{"compound": "hexagonal C2SbSc4Te", "space_group": "P-6m2", "method": "DFT (r2SCAN)", "reflectivity (450 nm) [%]": 37, "reflectivity (550 nm) [%]": 45, "reflectivity (633 nm) [%]": 41, "reflectivity (650 nm) [%]": 40}
{"compound": "hexagonal InNi6Sb", "space_group": "P-6m2", "system": "neutral vacancy on the Ni sublattice (V_{Ni}) (site 1 of 2), 24-atom cell, chemical potentials of the pure elements", "method": "DFT-PBEsol", "energy of formation [eV]": 0.87}
{"compound": "orthorhombic Co3Ni2Pt3", "space_group": "Fmmm", "method": "PBEsol+SOC", "density of electronic states g(E) within roughly 0.4 eV on either side of the Fermi level [states/eV per atom]": 1.288, "maximum local spin moment [μ_B]": 1.920, "maximum magnitude of the site-projected orbital moment [μ_B]": 0.098}
{"compound": "orthorhombic Br3ClCs2Mg", "space_group": "Immm", "method": "hybrid DFT (HSE06)", "compression modulus [GPa]": 16}
{"compound": "Fe10O9F11", "space_group": "Pm", "method": "r2SCAN+U", "Bader partial charge averaged over Fe sites [e]": 1.95, "Bader partial charge averaged over O sites [e]": -1.20, "Bader partial charge averaged over F sites [e]": -0.79}
{"compound": "amorphous Zr69Al19Ti12 oxide", "method": "r2SCAN with HSE06's shift", "remark": "a learned potential made the glass", "calculated Tauc optical gap [eV]": 4.433, "n at 633 nm": 2.137}
{"compound": "hexagonal CNTa2", "space_group": "P-6m2", "system": "neutral B interstitial (B_{i}), supercell size: 32 atoms", "method": "hybrid DFT (HSE06)", "density of electronic states g(E) within roughly 0.4 eV on either side of the Fermi level [states/eV per atom]": 0.318}
{"compound": "monoclinic MnS6ScY2", "space_group": "P21/c", "method": "DFT (r2SCAN)", "∂Eg/∂p [meV/GPa]": -5.8, "calculated ∂Eg/∂(ln V) [eV]": 0.46, "logarithmic volume derivative of the magnetic moment": 0.36, "bulk modulus B [GPa]": 79.1}
{"compound": "Li2Nb2Se3S", "space_group": "P3m1", "system": "+3% uniaxial strain along [11-20]", "method": "PET-OMAD-S+D3(BJ) (machine-learned potential)", "lowest zone-center optical phonon frequency (negative if imaginary) [1/cm]": 54.79}
{"compound": "BeZnSn2As4", "space_group": "I-4", "system": "Sn on Zn's site", "method": "r2SCAN with HSE06 band edges", "remark": "further charges may be stable", "trap level Et − Ev (2+/+) [eV]": 1.01, "trap depth Ec − Et (2+/+) [eV]": 0.14}
{"compound": "Nd2Br3", "space_group": "C2/m", "method": "r2SCAN+rVV10 shifted to the HSE06 gap", "RI (long-wavelength limit)": 2.85, "high-frequency relative permittivity": 8.12, "n(589 nm)": 2.90, "optical anisotropy Δn in the long-wavelength limit": 0.211, "birefringence Δn at 589 nm": 1.464, "direct optical absorption onset E_onset at 1 μm⁻¹ [eV]": 1.09}
{"compound": "tetragonal BiGa2Sn2", "space_group": "P4/mbm", "method": "r2SCAN+rVV10", "Drude plasma frequency [eV]": 7.06, "Fermi velocity vF (rms) [×10⁵ m/s]": 10.5, "bulk resistivity × electron mean free path [×10⁻¹⁶ Ω m²]": 11.0, "ωp,min [eV]": 6.30, "maximum plasma frequency [eV]": 8.38, "electrical resistivity times electron mean free path (ρ·λ) for transport along the best axis [×10⁻¹⁶ Ω m²]": 8.54}
{"compound": "Nb2NiZn", "space_group": "P4/mmm", "method": "DFT (r2SCAN)", "C_abs/V of a small sphere in water (400–700 nm) [μm²/μm³]": 12, "C_abs/V of a small sphere in water (700–1350 nm) [μm²/μm³]": 5.2}
{"compound": "hexagonal AsCrNi", "space_group": "P-62m", "method": "DFT (r2SCAN)", "electronic density of states at the Fermi level N(EF) [per eV per atom]": 0.26}
{"compound": "tetragonal Al2CTe", "space_group": "I-42d", "method": "hybrid DFT (HSE06)", "calculated min. direct gap [eV]": 1.40}
{"compound": "trigonal Br6CsNaNb", "space_group": "P-31c", "method": "hybrid DFT (HSE06)", "largest sphere-integrated Nb moment magnitude [μ_B]": 0.70}
{"compound": "SiSe2", "space_group": "I-42d", "system": "Ni on Si's site", "method": "r2SCAN+rVV10 with HSE06 band edges", "trap level Et − Ev (+/0) [eV]": 0.28, "trap depth Ec − Et (+/0) [eV]": 3.00, "trap level Et − Ev (0/-) [eV]": 1.04, "trap depth Ec − Et (0/-) [eV]": 2.23, "trap level Et − Ev (-/2-) [eV]": 1.95, "trap depth Ec − Et (-/2-) [eV]": 1.32}
{"compound": "K2VO(P2O7)", "space_group": "P4bm", "method": "r2SCAN+U", "largest sphere-integrated spin magnetisation [μ_B]": 0.71, "avg. spin splitting (VBM − 1 eV to VBM) [eV]": 0.000, "average spin splitting within 1 eV above the conduction band minimum [eV]": 0.002, "energy of the lowest competing magnetic order relative to the lowest altermagnetic order [meV per magnetic atom]": 0.0}
{"compound": "Mo3Ir electrode on a-Al2O3", "method": "r2SCAN with HSE06 band edges", "remark": "a learned potential made the glass; doubtful", "p-type SBH [eV]": 4.152}
{"compound": "Sr5InGa2", "space_group": "I4/mcm", "method": "DFT (r2SCAN)", "net magnetization [Bohr magnetons per atom]": 0.05}
{"compound": "HfTi2Ga4", "space_group": "Immm", "system": "at 16 GPa", "method": "DFT (LDA)", "density of electronic states g(E) within roughly 0.2 eV on either side of the Fermi level [states/eV per atom]": 0.412}
{"compound": "monoclinic CaCl4Mn", "space_group": "P2/m", "method": "r2SCAN+U+rVV10", "nearest-neighbour Mn–Cl distance [Å]": 2.55, "nearest-neighbour Ca–Cl distance [Å]": 2.71}
{"compound": "monoclinic As4HfSr2Zr", "space_group": "P2/m", "method": "hybrid DFT (HSE06)", "calculated E_gap [eV]": 0.00}
{"compound": "Tl2Ti(IO3)6", "space_group": "R-3", "method": "DFT (r2SCAN)", "cell volume per atom [Å3/atom]": 16.1, "observed": "volume = 15.88 Å³/atom (296 K, diffraction)"}
{"compound": "Pd6Au5Al", "space_group": "Immm", "method": "DFT (r2SCAN)", "n(Pd 4d) per atom summed over filled states": 9.4, "occupied Pd 4d band center relative to the Fermi level [eV]": -2.41, "n(Au 5d) per atom summed over filled states": 9.7, "occupied Au 5d band center relative to the Fermi level [eV]": -3.93, "n(Al 3p) per atom summed over filled states": 2.0, "occupied Al 3p band center relative to the Fermi level [eV]": -4.02}
{"compound": "tetragonal Bi4Br2O9Po2", "space_group": "P4mm", "method": "r2SCAN+rVV10", "Bader partial charge averaged over Bi sites [e]": 1.96, "Bader partial charge averaged over Po sites [e]": 2.33, "Bader partial charge averaged over O sites [e]": -1.23, "Bader partial charge averaged over Br sites [e]": -0.72}
{"compound": "monoclinic C12H12Cl4Cu2N6", "space_group": "C2/c", "method": "r2SCAN+rVV10", "elastic constant C46 [GPa]": 0.5}
{"compound": "cubic sodium thioarsenite", "space_group": "P213", "system": "vacancy on the Na sublattice (V_{Na}), Wyckoff position 4a at (0.08, 0.08, 0.08), chemical potentials most favourable to the defect", "method": "r2SCAN with HSE06 band edges", "remark": "further charges may be stable", "E_f(q = 0, EF = E_VBM) [eV]": 0.67, "E_f(q = -1, EF = E_VBM) [eV]": 1.72}
{"compound": "tetragonal Al2MnMo", "space_group": "P4mm", "method": "DFT (r2SCAN)", "avg. Im ε_inter for λ from 800 to 2500 nm": 14}
{"compound": "tetragonal GaPd6Se2", "space_group": "I4mm", "method": "DFT (r2SCAN)", "reflectivity (450 nm) [%]": 61, "reflectivity (550 nm) [%]": 64, "reflectivity (633 nm) [%]": 65, "reflectivity (650 nm) [%]": 65}
{"compound": "CuAu3(111)/BaAgSb(0001) stack", "method": "r2SCAN+rVV10", "remark": "this method failed a lab check: work of separation", "ideal work of separation (W_sep) [J/m2]": 0.90}
{"compound": "tetragonal FeHf5Ru4", "space_group": "P4/mmm", "method": "r2SCAN + spin-orbit coupling", "orbital contribution to the Fe magnetic moment with spins oriented along the c axis [μ_B]": 0.022}